Experiment gives EuAuCd (Pnma) a volume of 24.91 Å³/atom (diffraction).
Task: estimate the PBE result for EuAuCd (space group #62).
Answer: volume per atom 25 Å³/atom

As measured, ZnO (P63mc) at ambient pressure has a volume of 11.80 Å³/atom (diffraction).
Q: What does PBEsol give for zinc(II) oxide (ZnO) (space group #216) (external pressure of 10 GPa)?
A: The volume per atom is 11 Å³/atom.

Task: estimate the PET-MAD corrected by r2SCAN+U, by classical dynamics result for bismuth cobaltite (BiCoO3) (space group #11) (element: O, temperature: 1200, vacancies: 2) (remark: an upper limit).
Answer: base-10 logarithm of the oxygen tracer diffusivity D* (or its upper bound) at 1200 K and 2% vacancies on the O sublattice, by MD using a DFT-corrected machine-learning potential -6.56 cm²/s and base-10 logarithm of the partial ionic conductivity of oxygen at 1200 K with 2% of O sites unoccupied (value or upper bound) -1.12 log₁₀ of S/cm

Task: estimate the PBE result for Mg3SSeTe (space group P3m1) (-1% uniaxial strain along [11-20]).
Answer: directional harmonic mean hole mass ⟨1/mh*⟩⁻¹ 0.469 mₑ, strain energy per atom 0.405 meV atom⁻¹ and uniaxial stress (tension positive) -0.460 GPa